DFT results

Compound  Symmetry  System  experiment  Functional  Remark  Result
Fm-3m ThN(111) on Pmn21 Cu2HgSiS4(010)  -  -  -  r2SCAN+rVV10 with HSE06 band edges  this method failed a lab check: a barrier's change between two metals on one substrate  Schottky barrier Φn 0.879 eV; Schottky barrier Φp 0.762 eV
La3TiAlS7  P63  Cl substituting for S (site 3 of 3), 1 in 14  -  DFT-r2SCAN  -  substitutional energy 0.1 eV
vacancy-ordered double perovskite rubidium hexabromotellurate(IV)  No. 225  based on the r²SCAN-rVV10 crystal structure  optical gap = 2.19 eV (optical)  LC-ωPBE  -  calculated energy band gap 6.5 eV
In2Se3-tet/phosphorene heterobilayer  -  -  -  r2SCAN+rVV10  -  binding energy Eb 15.1 meV/Å^2; separation between the two sheets 3.49 Å; potential step due to the interface dipole -0.0525 eV
Pt₄B₃  No. 15  (110) surface, terminated by B over Pt and Pt  -  DFT-r2SCAN  -  outward displacement of the outermost B atoms relative to the slab centre -0.49 Å
La₃Al₂Sn₄  No. 12  -  -  DFT-r2SCAN  -  per-atom electron population of the occupied La(5d) states 2.2; occupied La 5d band center relative to the Fermi level -2.30 eV; per-atom electron population of the occupied La(4f) states 0.2; occupied La 4f band center relative to the Fermi level -1.47 eV; per-atom electron population of the occupied Al(3p) states 2.1; occupied Al 3p band center relative to the Fermi level -3.24 eV
Lu₃Al₅O₁₂ (lutetium aluminium garnet)  No. 230  (110) surface, terminated by a half layer of Al over O, from the bulk band edges  -  DFT-HSE06  -  surface electron affinity (EA) 1.6 eV
Ir₂NbVO₈  No. 47  -  -  BLYP  -  electronic density of states near the Fermi level (within about 0.4 eV) 0.492 states/eV per atom; spin polarization near EF 25.78 %; maximum site-projected spin moment 0.899 μ_B